First-principles data

Within r2SCAN, KGaO2 (Pna21) is found to have an elastic shear modulus of 30 GPa and an E-modulus of 78 GPa.
In experiments on MoO(PO4) (P4/n), the density is 4.19 g/cm³ (single crystal, X-ray density, X-ray diffraction). MoO(PO4) (Cc) was studied in r2SCAN+U, where its elastic shear modulus equals 45.5 GPa, its E-modulus equals 111 GPa, its Poisson ratio (ν) equals 0.22, its density equals 3.96 g/cm³, its bulk modulus (K) equals 51.0 GPa and its universal elastic anisotropy index equals 2.1.
Within r2SCAN, CaTiIr2Ga (I-4m2) is found to have an elastic shear modulus of 35.7 GPa, an E-modulus of 98.4 GPa, a Poisson ratio (ν) of 0.38, a density of 9.68 g/cm³, a bulk modulus (K) of 133 GPa and a universal elastic anisotropy index of 0.42.
Within r2SCAN, Mg3Ga6Al (Immm) is found to have an elastic shear modulus of 13.7 GPa, an E-modulus of 38.0 GPa, a Poisson ratio (ν) of 0.39, a density of 4.66 g/cm³, a bulk modulus (K) of 55.8 GPa and a universal elastic anisotropy index of 2.3.
Within r2SCAN, CdZn4Se5 (P3m1) is found to have an elastic shear modulus of 25.0 GPa, an E-modulus of 66.1 GPa, a Poisson ratio (ν) of 0.32, a density of 5.34 g/cm³, a bulk modulus (K) of 60.9 GPa and a universal elastic anisotropy index of 0.28.
Within r2SCAN+U, SnV3O8 (Cm) is found to have an elastic shear modulus of 58.8 GPa, an E-modulus of 158 GPa, a Poisson ratio (ν) of 0.34, a density of 4.54 g/cm³, a bulk modulus (K) of 164 GPa and a universal elastic anisotropy index of 0.96.
In experiments on Ni2ZrSn (Fm-3m), the density is 8.82 g/cm³ (MnCu2Al type (Heusler), X-ray density, X-ray powder diffraction). Within r2SCAN, L21 Ni2ZrSn is found to have an elastic shear modulus of 54.1 GPa, an E-modulus of 146 GPa, a Poisson ratio (ν) of 0.35, a density of 8.85 g/cm³, a bulk modulus (K) of 162 GPa and a universal elastic anisotropy index of 0.95.
Sb4Te2Se (R-3m) was studied in r2SCAN+rVV10, where its elastic shear modulus equals 20.7 GPa, its E-modulus equals 51.4 GPa, its Poisson ratio (ν) equals 0.24, its density equals 6.28 g/cm³, its bulk modulus (K) equals 29.1 GPa and its universal elastic anisotropy index equals 2.3.
LiZnGaN2 (P63mc) was studied in r2SCAN, where its elastic shear modulus equals 72 GPa and its E-modulus equals 174 GPa.
Within r2SCAN, Cu3SiS4 (I-42m) is found to have an elastic shear modulus of 34.1 GPa, an E-modulus of 90.8 GPa, a Poisson ratio (ν) of 0.33, a density of 4.14 g/cm³, a bulk modulus (K) of 90.3 GPa and a universal elastic anisotropy index of 0.98.
ScMgZn (P-62m) was studied in r2SCAN, where its elastic shear modulus equals 36.2 GPa, its E-modulus equals 91.8 GPa, its Poisson ratio (ν) equals 0.27, its density equals 3.78 g/cm³, its bulk modulus (K) equals 65.2 GPa and its universal elastic anisotropy index equals 4.4.
Within r2SCAN, Ni2ZnGe3 (R-3m) is found to have an elastic shear modulus of 38 GPa and an E-modulus of 103 GPa.
As measured, MnTiO3 (R-3) has a density of 4.54 g/cm³ (pyrophanite, specific gravity of mineral) and a bulk modulus of 170 GPa. pyrophanite (MnTiO3) (R-3) was studied in r2SCAN+U, where its elastic shear modulus equals 69.1 GPa, its E-modulus equals 183 GPa, its Poisson ratio (ν) equals 0.33, its density equals 4.59 g/cm³, its bulk modulus (K) equals 173 GPa and its universal elastic anisotropy index equals 0.51.
Within r2SCAN, Y3Rh2Cu (P4/mmm) is found to have an elastic shear modulus of 32.9 GPa, an E-modulus of 88.9 GPa, a Poisson ratio (ν) of 0.35, a density of 7.32 g/cm³, a bulk modulus (K) of 98.3 GPa and a universal elastic anisotropy index of 0.21.
Within r2SCAN+rVV10, In4Se5S (Imm2) is found to have an elastic shear modulus of 16 GPa and an E-modulus of 44 GPa.
Within r2SCAN, Sc2IrCu (Fm-3m) is found to have an elastic shear modulus of 48.0 GPa, an E-modulus of 129 GPa, a Poisson ratio (ν) of 0.34, a density of 8.58 g/cm³, a bulk modulus (K) of 136 GPa and a universal elastic anisotropy index of 0.55.
Within r2SCAN, Ba2Pt4ZnGa3 (P-4m2) is found to have an elastic shear modulus of 18.2 GPa, an E-modulus of 51.4 GPa, a Poisson ratio (ν) of 0.41, a density of 10.6 g/cm³, a bulk modulus (K) of 92.4 GPa and a universal elastic anisotropy index of 5.9.
HgNi2S3 (P-3m1) was studied in r2SCAN, where its elastic shear modulus equals 28 GPa and its E-modulus equals 73 GPa.
Within r2SCAN, TiNi6Ga (P4/mmm) is found to have an elastic shear modulus of 94.7 GPa, an E-modulus of 247 GPa, a Poisson ratio (ν) of 0.30, a density of 8.70 g/cm³, a bulk modulus (K) of 210 GPa and a universal elastic anisotropy index of 1.0.
Measurements on ZrZn2 (cubic, Fd-3m) find a density of 7.16 g/cm³. Within r2SCAN, ZrZn2 (P63/mmc) is found to have an elastic shear modulus of 78.6 GPa, an E-modulus of 192 GPa, a Poisson ratio (ν) of 0.22, a density of 7.20 g/cm³, a bulk modulus (K) of 114 GPa and a universal elastic anisotropy index of 0.12.
Within r2SCAN, La4Ag3Zn (Pmm2) is found to have an elastic shear modulus of 8.8 GPa, an E-modulus of 24.8 GPa, a Poisson ratio (ν) of 0.41, a density of 6.91 g/cm³, a bulk modulus (K) of 47.5 GPa and a universal elastic anisotropy index of 5.9.
Within r2SCAN, TaCo3In2 (P4/mmm) is found to have an elastic shear modulus of 77.0 GPa, an E-modulus of 198 GPa, a Poisson ratio (ν) of 0.28, a density of 10.9 g/cm³, a bulk modulus (K) of 151 GPa and a universal elastic anisotropy index of 0.21.
TiPd5Ge (P4/mmm) was studied in r2SCAN, where its elastic shear modulus equals 72.2 GPa, its E-modulus equals 191 GPa, its Poisson ratio (ν) equals 0.32, its density equals 10.1 g/cm³, its bulk modulus (K) equals 178 GPa and its universal elastic anisotropy index equals 0.28.
Within r2SCAN, Mg2Al3TiS8 (R-3m) is found to have an elastic shear modulus of 32.5 GPa, an E-modulus of 86.6 GPa, a Poisson ratio (ν) of 0.33, a density of 2.68 g/cm³, a bulk modulus (K) of 85.5 GPa and a universal elastic anisotropy index of 1.8.
β-cadmium oxalate was studied in r2SCAN+rVV10, where its elastic shear modulus equals 29 GPa and its E-modulus equals 75 GPa.
Sr4CaO5 (I4/m) was studied in r2SCAN, where its elastic shear modulus equals 62.7 GPa, its E-modulus equals 155 GPa, its Poisson ratio (ν) equals 0.23, its density equals 4.73 g/cm³, its bulk modulus (K) equals 97.0 GPa and its universal elastic anisotropy index equals 0.03.
Within r2SCAN, Ag4ZrF10 (I4/m) is found to have an elastic shear modulus of 16.2 GPa, an E-modulus of 45.7 GPa, a Poisson ratio (ν) of 0.41, a density of 5.88 g/cm³, a bulk modulus (K) of 86.7 GPa and a universal elastic anisotropy index of 2.0.
Within r2SCAN, V5Zn2C3 (R-3m) is found to have an elastic shear modulus of 127 GPa, an E-modulus of 310 GPa, a Poisson ratio (ν) of 0.22, a density of 6.21 g/cm³, a bulk modulus (K) of 186 GPa and a universal elastic anisotropy index of 0.11.
RbSb2Se4 (P-1) was studied in r2SCAN+rVV10, where its elastic shear modulus equals 11.6 GPa, its E-modulus equals 29.7 GPa, its Poisson ratio (ν) equals 0.28, its density equals 5.12 g/cm³, its bulk modulus (K) equals 20.1 GPa and its universal elastic anisotropy index equals 2.9.
LaFeIrO6 (P312) was studied in r2SCAN+U, where its elastic shear modulus equals 48.6 GPa, its E-modulus equals 131 GPa, its Poisson ratio (ν) equals 0.34, its density equals 6.66 g/cm³, its bulk modulus (K) equals 135 GPa and its universal elastic anisotropy index equals 0.87.
La2TiVS6 (P21/c) was studied in r2SCAN, where its elastic shear modulus equals 41.3 GPa, its E-modulus equals 106 GPa, its Poisson ratio (ν) equals 0.29, its density equals 4.47 g/cm³, its bulk modulus (K) equals 82.2 GPa and its universal elastic anisotropy index equals 0.39.
Within r2SCAN, ScNi2Al (Fm-3m) is found to have an elastic shear modulus of 66.8 GPa, an E-modulus of 174 GPa, a Poisson ratio (ν) of 0.30, a density of 5.80 g/cm³, a bulk modulus (K) of 145 GPa and a universal elastic anisotropy index of 0.32.